Computed values

Within r²SCAN+rVV10, SnBiTe in P3m1, trigonal is found to have a volume of 31.3 Å^3/atom.
AlCuAg in F-43m, cubic was studied in r²SCAN, where its volume equals 16.8 Å^3/atom.
Within r²SCAN, NbSbO4 in Pnna, orthorhombic is found to have a volume of 13.8 Å^3/atom. In experiments on NbSbO4 (Pna21), the volume is 13.47 Å³/atom (diffraction).
Within r²SCAN+U, Ti2Ag3F14 in C2/m, monoclinic is found to have a volume of 18.5 Å^3/atom.